{"compound": "SrCu2Se2 (strontium copper selenide)", "space_group": "P-3m1", "system": "(11-20) surface, 4.1 Å film", "method": "N12", "computed minimum direct energy gap [eV]": 1.254}
{"compound": "Rb2AuI (rubidium gold iodide)", "space_group": "R3m", "method": "r2SCAN meta-GGA", "computed minimum direct energy gap [eV]": 3.350}
{"compound": "KLuSe2", "space_group": "P-3m1", "system": "-1% biaxial strain in the (10-10) plane", "method": "r2SCAN+D3(BJ)-ATM+SOC", "computed minimum direct energy gap [eV]": 2.769}
{"compound": "BaCu2S2", "space_group": "P-3m1", "observed": "BaCu2S2 (α, Pnma): band gap 2.3 eV", "method": "rev-vdW-DF2", "computed minimum direct energy gap [eV]": 0.726}
{"compound": "Ga4InP3As2", "space_group": "R3m", "method": "HSE06 hybrid DFT", "computed minimum direct energy gap [eV]": 1.568}
{"compound": "ZnMg3CsPAs2", "space_group": "Pmm2", "system": "-0.5% biaxial strain in the (010) plane", "method": "GW (G₀W₀@r2SCAN)", "computed minimum direct energy gap [eV]": 1.975, "50th-percentile optical transition energy [eV]": 5.039}
{"compound": "C6H6O4", "space_group": "P2_1", "method": "RS-DDH", "computed minimum direct energy gap [eV]": 6.774}
{"compound": "ordered AlTe0.5Se0.5", "space_group": "P3m1", "method": "HSE06+D3", "computed minimum direct energy gap [eV]": 2.302, "Voigt–Reuss–Hill shear modulus [GPa]": 13.37, "isotropic Young's modulus in the Voigt–Reuss–Hill (VRH) scheme [GPa]": 33.13, "second-order elastic constant C11 [GPa]": 82.70, "second-order elastic constant C12 [GPa]": 20.47, "second-order elastic constant C13 [GPa]": 5.04}
{"compound": "Cu2ZnBr4 (copper zinc bromide)", "space_group": "I-42m", "method": "BLYP", "computed minimum direct energy gap [eV]": 0.967}
{"compound": "powellite (calcium molybdate)", "observed": "band gap 4.5 eV (tetragonal scheelite, single crystal, optical absorption)", "method": "r2SCAN0", "computed minimum direct energy gap [eV]": 6.119}
{"compound": "YSH", "space_group": "P63/mmc", "system": "on the lattice of YSeH", "method": "DD-RSH-CAM", "computed minimum direct energy gap [eV]": 3.265}
{"compound": "chalcopyrite magnesium germanium phosphide", "observed": "MgGeP2 (sphalerite, F-43m): band gap 2.0 eV", "method": "r2SCANh", "computed minimum direct energy gap [eV]": 2.198}
{"compound": "RbNbS3 (rubidium niobium sulfide)", "space_group": "Cmc2_1", "method": "r2SCAN0", "computed minimum direct energy gap [eV]": 1.487}
{"compound": "sodium indate", "space_group": "R-3m", "system": "-2.4% uniaxial strain along [1-100], other dimensions held", "observed": "unstrained NaInO2 (rhombohedral delafossite, R-3m): band gap 3.9 eV (powder, diffuse reflectance spectroscopy)", "method": "r2SCAN0", "computed minimum direct energy gap [eV]": 4.893}
{"compound": "barium calcium tungstate", "space_group": "C2/m", "system": "+2% uniaxial strain along [001], other dimensions held", "observed": "unstrained Ba2CaWO6 (I4/m): band gap 3.6 eV (powder, diffuse reflectance)", "method": "DD-r2SCANH", "computed minimum direct energy gap [eV]": 5.274}
{"compound": "PtRb2C6N6", "space_group": "P-31m", "system": "on the lattice of K2PtC6N6", "method": "HSE06 hybrid DFT", "computed minimum direct energy gap [eV]": 7.432}
{"compound": "Zn5Se3STe", "space_group": "Cm", "system": "+2% biaxial strain in the (001) plane", "method": "GW (G₀W₀@HSE06)", "computed minimum direct energy gap [eV]": 2.579}
{"compound": "H2Zn2O3", "space_group": "P-3m1", "method": "sX-LDA", "computed minimum direct energy gap [eV]": 3.922}
{"compound": "Zn2HfSnO6 (zinc hafnium tin oxide)", "space_group": "R3", "method": "GW (G₀W₀@PBEsol)", "computed minimum direct energy gap [eV]": 4.259}
{"compound": "ordered PbSe0.75Te0.25", "space_group": "P4mm", "method": "DFT-LDA", "computed minimum direct energy gap [eV]": 0.194}
{"compound": "CaIrO3-type magnesium metagermanate", "system": "+0.5% biaxial strain in the (001) plane", "observed": "unstrained MgGeO3 (Pbca): optical gap 5.68 eV (polycrystal, 295 K, diffuse reflectance)", "method": "DFT-LDA", "computed minimum direct energy gap [eV]": 2.812}
{"compound": "HgNa2SiSSe3", "space_group": "Cm", "method": "HSE06 hybrid DFT", "computed minimum direct energy gap [eV]": 2.174, "hole effective mass (harmonic mean over directions) [mₑ]": 0.930}
{"compound": "LiBi4Nb3O14 (lithium bismuth niobium oxide)", "space_group": "C2/c", "system": "+4.5% shear strain between [001] and [010]", "observed": "unstrained LiBi4Nb3O14 (C2/c): band gap 3.0 eV (UV-visible spectra)", "method": "HSE06 hybrid DFT", "computed minimum direct energy gap [eV]": 4.204, "hole effective mass (harmonic mean over directions) [mₑ]": 1.333, "strain energy [meV/atom]": 4.533, "shearing stress (τ) [GPa]": 2.388}
{"compound": "Al3PSb2", "space_group": "P3m1", "system": "-1.6% uniaxial strain along [0001]", "method": "LC-ωPBE", "computed minimum direct energy gap [eV]": 5.437}
{"compound": "La2SeF2Cl2", "space_group": "R-3m", "system": "+2.4% uniaxial strain along [1-100], other dimensions held", "method": "optB88-vdW", "computed minimum direct energy gap [eV]": 2.620}
{"compound": "CaCsSbCl6", "space_group": "P312", "system": "-0.5% biaxial strain in the (0001) plane", "method": "r2SCAN meta-GGA", "computed minimum direct energy gap [eV]": 3.908}
{"compound": "ScPb2NbO6 (scandium lead niobium oxide)", "space_group": "Amm2", "observed": "ScPb2NbO6 (alloy, Pm-3m): band gap 3.2 eV (optical absorption edge)", "method": "r2SCAN meta-GGA", "computed minimum direct energy gap [eV]": 3.173}
{"compound": "BiRbSTe", "space_group": "R3m", "method": "DFT-LDA", "computed minimum direct energy gap [eV]": 1.375}
{"compound": "GaInN2", "space_group": "Pmn21", "system": "on the lattice of ScInN2", "observed": "In0.5Ga0.5N (alloy, wurtzite, P63mc): band gap 1.75 eV (film, 295 K, optical absorption)", "method": "TPSSh", "computed minimum direct energy gap [eV]": 0.449}
{"compound": "CdAg2GeS4", "space_group": "I-42m", "system": "-2% uniaxial strain along [100]", "observed": "unstrained CdAg2GeS4 (orthorhombic, Pna2_1, Pna21): band gap 2.32 eV", "method": "HSE06 hybrid DFT", "computed minimum direct energy gap [eV]": 1.651, "strain energy [meV/atom]": 0.905, "σ_uniaxial (tensile > 0) [GPa]": -0.611}
{"compound": "potassium lutetium sulfide", "space_group": "R-3m", "method": "DSH", "computed minimum direct energy gap [eV]": 5.042}
{"compound": "Hg3MgSTe3", "space_group": "R3m", "method": "M06", "computed minimum direct energy gap [eV]": 0.700}